Calculations on PbBi5O7(NO3)4F in P1 with optB86b-vdW yield a volume of 12.9 Å³/atom. With HSE06 hybrid DFT, we obtain for Cu2CdSnSSe3 in Cm a volume of 24.0 Å³/atom. With r2SCAN+D3(BJ), we obtain for Ta2Te3 in C2/m (-1% biaxial strain in the (001) plane) a volume of 25.8 Å³/atom. In experiments on unstrained Ta2Te3 (C2/m), the volume is 25.83 Å³/atom (diffraction). Calculations on AuSe in C2/m with revPBE (remark: it relaxed far from the starting structure) yield a volume of 46.5 Å³/atom. When AuSe (C2/m) is measured, the volume is 23.02 Å³/atom (diffraction).